PET-OMat-S (machine-learned potential) gives Ge<sub>3</sub>Ru<sub>4</sub>Ta in I4/mmm a compression modulus of 209 GPa.
r²SCAN+rVV10 predicts that Cs<sub>2</sub>H<sub>4</sub>O<sub>6</sub>Te in C2/c has an effective mass of electrons of 0.55 mₑ.
B3LYP gives chalcopyrite AlCuSe<sub>2</sub> a computed band gap of 2.43 eV. Experiment gives it a band gap of 2.5 eV (optical absorption and thermoreflectance).
GGA-PBEsol predicts that CNVZr in P4/nmm (fixed VTiCN cell) (remark: doubtful) has an electrical resistivity at 300 K of 46.2 μΩ-cm.
r²SCAN gives Ag<sub>5</sub>FSe<sub>2</sub> in Cm an EFG tensor eigenvalue V<sub>zz</sub> for Se of 19.1 ×10²¹ V/m², an EFG asymmetry (Se) of 0.49, an EFG tensor eigenvalue V<sub>zz</sub> for F of 7.33 ×10²¹ V/m² and an EFG asymmetry (F) of 0.94.
r²SCAN predicts that FeGe<sub>3</sub>Sc<sub>3</sub> in C2/m has a shear modulus G of 64.2 GPa, a tensile modulus of 158 GPa, a Poisson's ratio (μ) of 0.23, a mass density of 5.40 g/cm^3, a bulk modulus B of 99.3 GPa and a universal anisotropy factor A<sub>U</sub> of 0.13.
r²SCAN predicts that AgSr in Cmcm has an elastic constant C<sub>11</sub> of 42.3 GPa, an elastic constant C<sub>12</sub> of 20.2 GPa, an elastic constant C<sub>13</sub> of 24.9 GPa, an elastic constant C<sub>22</sub> of 44.5 GPa, an elastic constant C<sub>23</sub> of 23.4 GPa and an elastic constant C<sub>33</sub> of 50.3 GPa.
r²SCAN+U predicts that Ge2MoO6 in C2/c has a Mo quadrupolar coupling magnitude of 4.14 MHz and a frequency of the uppermost Mo NQR line of 1.21 MHz.
r²SCAN predicts that AgGa<sub>2</sub>Sc<sub>3</sub> in P4/mmm has an EFG tensor eigenvalue V<sub>zz</sub> for Ag of 1.07 ×10²¹ V/m², an EFG asymmetry (Ag) of 0.00, an EFG tensor eigenvalue V<sub>zz</sub> for Ga of -1.89 ×10²¹ V/m², an EFG asymmetry (Ga) of 0.00, a Ga quadrupolar coupling magnitude of 7.82 MHz and a frequency of the uppermost Ga NQR line of 3.91 MHz.
HSE gives a neutral O vacancy (5-fold site) in La<sub>2</sub>NiO<sub>6</sub>Zn in C2/m (simulation box of 40 atoms) (remark: doubtful: a hybrid seldom loses a moment, so this one has probably kept a false state from its start) a computed HOMO-LUMO energy gap ΔE<sub>HL</sub> of 0.117 eV, a cell spin magnetic moment of 0.000 μ_B and a largest atomic spin magnetic moment of 0.790 μ_B.
r²SCAN+rVV10 predicts that C<sub>8</sub>H<sub>5</sub>F in P2<sub>1</sub> has an energy above hull (E<sub>hull</sub>) of 354 meV per atom, an E<sub>coh</sub> per atom of 5.28 eV/atom and a mass density of 1.40 g/cm^3.
r²SCAN predicts that Ga<sub>5</sub>MgPd in P4/mmm has an interband contribution to ε<sub>2</sub> at 3 eV of 12 and an interband contribution to ε<sub>2</sub> at 5 eV of 5.2.
HSE06+BSE gives Br<sub>2</sub>Cs<sub>2</sub>F<sub>4</sub>Ge in I4/mmm a lowest direct exciton binding energy of 2.142 eV, a lowest optically allowed excitonic transition energy of 4.067 eV and a n at 589 nm including e–h interaction of 1.662.
r²SCAN+rVV10 gives bcc Cr(100) grown on trigonal Ni<sub>2</sub>In<sub>3</sub>(01-11) a W<sub>sep</sub> of 2.91 J m-2, a shortest distance across the interface of 2.59 Å and a contact potential across the interface of -0.483 eV.
HSE gives Mg<sub>3</sub>N<sub>4</sub>SnSr in Cm an E<sub>form</sub> of -0.58 eV/atom.
SCAN predicts that BaSrSb4 in Pm (1 + 1 superlattice) has an electronic density of states near the Fermi level (within about 0.4 eV) of 0.186 states/eV per atom.
rVV10 gives C15H7Cl2N4O2 in P21/c (at 1 GPa) a computed E<sub>g</sub> (direct) of 0.258 eV.
r²SCAN predicts that N<sub>2</sub>Nd<sub>4</sub>Se<sub>3</sub> in C2/c (calculated at 600 K) has a κ<sub>L</sub> of 1.1 W/(m·K), a k<sub>L</sub> (no isotope scattering) of 1.1 W/(m·K), a lattice thermal conductivity including grain-boundary scattering (100 nm grains) of 0.95 W/(m·K), a thermal diffusivity due to phonons of 0.66 mm²/s, a volumetric heat capacity at constant volume of 1.67 MJ/(m³ K) and a heat-capacity-weighted anharmonic phonon linewidth as a percentage of frequency of 3.7.
PET-MAD-S 1.6 (machine-learned potential) gives Bi<sub>2</sub>ScSi<sub>2</sub>Zr in P4mm a lowest Γ-point phonon frequency excluding acoustic modes (imaginary reported as negative) of 64.15 cm^-1.
r²SCAN gives Mn<sub>3</sub>Pd<sub>12</sub>Sb in P4/mmm a resistivity–mean free path product along the worst axis of 23.9 ×10⁻¹⁶ Ω m² and a degree of spin polarization of the current of 4 %.
r²SCAN+rVV10 shifted to the HSE06 gap gives rhombohedral PrH₂I in R3̄m, No. 166 (remark: 4f levels left out) a computed optical absorption onset relative to E<sub>g</sub> of 0.28 eV, a photon energy hν at the 10 per micron onset of direct absorption of 2.69 eV, an α<sub>direct</sub> at λ = 589 nm of 0.00 per μm and a photovoltaic efficiency limit of a 0.5 μm film from direct optical transitions of 7.9 %.
HSE predicts that cubic double perovskite Ba<sub>2</sub>GdO<sub>6</sub>Ru has a computed smallest direct gap of 2.32 eV.
r²SCAN+U predicts that As<sub>2</sub>FeO<sub>8</sub>Y in I-4m2 has a net magnetic moment μ of 0.00 μ_B/atom.
r²SCAN gives AgIn<sub>5</sub>Y<sub>3</sub> in P-62m a resistivity–mean free path product along the worst axis of 26.1 ×10⁻¹⁶ Ω m².
r²SCAN gives Ag<sub>6</sub>In<sub>4</sub>Sr in P-6 an interband contribution to ε<sub>2</sub> at 0.5 eV of 112, an interband contribution to ε<sub>2</sub> at 0.75 eV of 68, an interband contribution to ε<sub>2</sub> at 1 eV of 41, an interband contribution to ε<sub>2</sub> at 1.25 eV of 27, an interband contribution to ε<sub>2</sub> at 1.5 eV of 16 and an interband contribution to ε<sub>2</sub> at 2 eV of 9.0.
r²SCAN+rVV10 shifted to the HSE06 gap predicts that Cs<sub>3</sub>NdSm<sub>2</sub>Te<sub>6</sub> in C2/m has a refractive index n for 589 nm light polarised normal to (001) of 2.64, a refractive index along the b axis at 589 nm of 2.89 and a real part of the refractive index for E ∥ a at 589 nm of 2.89.
r²SCAN predicts that FeSbSe in P2<sub>1</sub>/c (calculated at 300 K) has a median free path ℓ of the phonons that carry heat of 91 nm, a thermal-conductivity-weighted median phonon group velocity of 3.0 km/s and a median lifetime of the phonons responsible for heat conduction of 28 ps.
r²SCAN gives CuNiSe4 in C2/m a cell volume per atom of 18.5 Å³ per atom.
r²SCAN+rVV10 gives Cs10Po4S in I4/m an average Cs Bader charge of 0.73 e, an average Po Bader charge of -1.43 e and an average S Bader charge of -1.52 e.
r²SCAN+U predicts that CuO<sub>3</sub>Se in Pnma has a compression modulus of 11 GPa.
r²SCAN+U gives PbCuNiF6 in P-31c a hole eff. mass (c direction) of 14 mₑ.
r²SCAN+rVV10 with HSE06 band edges predicts that a Mg vacancy in ordered Mg<sub>0.5</sub>Zn<sub>0.5</sub>SnAs<sub>2</sub> in I-4 (defect formation energy minimized over growth conditions) (remark: further charges may be stable) has a formation energy in the +1 charge state with the Fermi level at the valence band maximum of 1.61 eV, a formation energy in the 0 charge state with the Fermi level at the valence band maximum of 2.02 eV and a formation energy in the -2 charge state with the Fermi level at the valence band maximum of 2.76 eV.